Simulation summary

## La2Pt8NiPd (P6/mmm, hexagonal), +2% biaxial strain in (10-10), no Poisson relaxation
DFT-HSE06 results
electronic DOS in a window of about ±0.4 eV centered on the Fermi energy: 0.559 states/eV per atom

## Mn3Fe6Ni4Pt2 (P-1, triclinic)
DFT-r2SCAN results
electronic DOS in a window of about ±0.4 eV centered on the Fermi energy: 0.675 states/eV per atom
electron spin polarization in an energy window around E_F: -50.24 %
highest spin moment of any atom: 3.473 μ_B

## D0c Pt3Al
HISS results
electronic DOS in a window of about ±0.4 eV centered on the Fermi energy: 0.370 states/eV per atom

## Hf3Rh3Ni2B (P-62m, hexagonal), neutral antisite Hf on the Rh sublattice, 27 atoms/cell
BEEF-vdW results
electronic DOS in a window of about ±0.4 eV centered on the Fermi energy: 0.473 states/eV per atom

## Rh6Cu3SnSi2 (Immm, orthorhombic)
DFT (LDA) results
electronic DOS in a window of about ±0.4 eV centered on the Fermi energy: 0.478 states/eV per atom

## Hf4GaSnN2 (P-6m2, hexagonal), Zr-for-Hf substitution (site 2 of 2), 1 out of 16
DFT-PBEsol results
remark: doubtful
electronic DOS in a window of about ±0.4 eV centered on the Fermi energy: 0.353 states/eV per atom

## CaPd4O8 (R-3m, rhombohedral)
DFT (LDA) results
electronic DOS in a window of about ±0.4 eV centered on the Fermi energy: 0.754 states/eV per atom

## Mn13CoIr2 (P4/mmm, tetragonal)
HSE03 results
remark: doubtful: it relaxed to a cell whose proportions differ from the given one's by over 8%
electronic DOS in a window of about ±0.4 eV centered on the Fermi energy: 0.462 states/eV per atom
electron spin polarization in an energy window around E_F: -43.82 %
highest spin moment of any atom: 4.296 μ_B

## NbCuIn2 (P4/mmm, tetragonal), neutral antisite Cu on the In sublattice, 32 atoms/cell
DFT-r2SCAN results
electronic DOS in a window of about ±0.4 eV centered on the Fermi energy: 0.300 states/eV per atom

## ordered ScZr0.5Ti1.5NbC4 (C2/m, monoclinic)
DFT-PBEsol results
electronic DOS in a window of about ±0.4 eV centered on the Fermi energy: 0.183 states/eV per atom
maximum zone-centre vibrational frequency of the computational cell: 743.8 cm⁻¹
excess enthalpy over a mechanical mixture of Imma ScZr2NbC4 and Imma ScTi2NbC4: 24.37 meV/atom

## Mn5Si3-type Zr5Si3, Ir-for-Zr substitution (8-fold site), 1 out of 20
DFT-HSE06 results
electronic DOS in a window of about ±0.4 eV centered on the Fermi energy: 0.398 states/eV per atom

## CaCu12 (C2/m, monoclinic), neutral vacant Cu site (site 1 of 3), 26 atoms/cell
r2SCAN+D4 results
electronic DOS in a window of about ±0.4 eV centered on the Fermi energy: 0.300 states/eV per atom

## BaFeRhP2 (I-4m2, tetragonal)
vdW-DF-cx results
electronic DOS in a window of about ±0.4 eV centered on the Fermi energy: 0.530 states/eV per atom

## TaNb14Ir (Cmmm, orthorhombic), neutral vacant Nb site (site 6 of 6), 32 atoms/cell
r2SCAN+SOC results
electronic DOS in a window of about ±0.4 eV centered on the Fermi energy: 1.109 states/eV per atom

## YPdAs2 (C2/m, monoclinic), neutral H interstitial, 32 atoms/cell
HSEsol results
remark: doubtful: the cells may differ in a second way, such as a distortion that only some of them made, so their differences needn't come from the stated change
electronic DOS in a window of about ±0.4 eV centered on the Fermi energy: 0.420 states/eV per atom

## Sc2Ni5Cu5 (Pmmm, orthorhombic), Ti-for-Sc substitution (next to 10 Cu and 8 Ni), 1 out of 4
r2SCAN+SOC results
electronic DOS in a window of about ±0.4 eV centered on the Fermi energy: 0.786 states/eV per atom

## TiNb5Mo6 (Immm, orthorhombic)
DFT-HSE06 results
electronic DOS in a window of about ±0.4 eV centered on the Fermi energy: 0.754 states/eV per atom

## Y2RhGa6 (P-3, trigonal), neutral antisite Rh on the Ga sublattice, 27 atoms/cell
DFT-PBEsol results
electronic DOS in a window of about ±0.4 eV centered on the Fermi energy: 0.519 states/eV per atom

## D019 Mn3Ge
DFT-PBEsol results
electronic DOS in a window of about ±0.4 eV centered on the Fermi energy: 1.235 states/eV per atom
electron spin polarization in an energy window around E_F: 39.30 %
highest spin moment of any atom: 1.435 μ_B
experiment: ordered moment = 2.2 μB (hexagonal, breathing kagome, for Mn, 10 K, polarized neutron diffraction)

## ZrZn3 (P63/mmc, hexagonal)
DFT (LDA) results
electronic DOS in a window of about ±0.4 eV centered on the Fermi energy: 0.404 states/eV per atom

## ZrHf2S (Cmcm, orthorhombic)
DFT-PBEsol results
electronic DOS in a window of about ±0.4 eV centered on the Fermi energy: 0.605 states/eV per atom
isotropic shear modulus μ (Hill approximation): 64.50 GPa
Hill-averaged Young's modulus: 167.2 GPa
Poisson's ratio (Hill): 0.296
longitudinal sound velocity v_l (polycrystalline): 4.537 km s⁻¹
isotropic aggregate V_S: 2.441 km s⁻¹

## Cu2SO (Fmmm)
DFT (LDA) results
electronic DOS in a window of about ±0.4 eV centered on the Fermi energy: 0.448 states/eV per atom

## FeCu2Pt (P4/mmm, tetragonal)
DFT-HSE06 results
electronic DOS in a window of about ±0.4 eV centered on the Fermi energy: 0.309 states/eV per atom
electron spin polarization in an energy window around E_F: -44.61 %
highest spin moment of any atom: 3.588 μ_B

## CoZnSn (Amm2, orthorhombic)
vdW-DF results
electronic DOS in a window of about ±0.4 eV centered on the Fermi energy: 0.627 states/eV per atom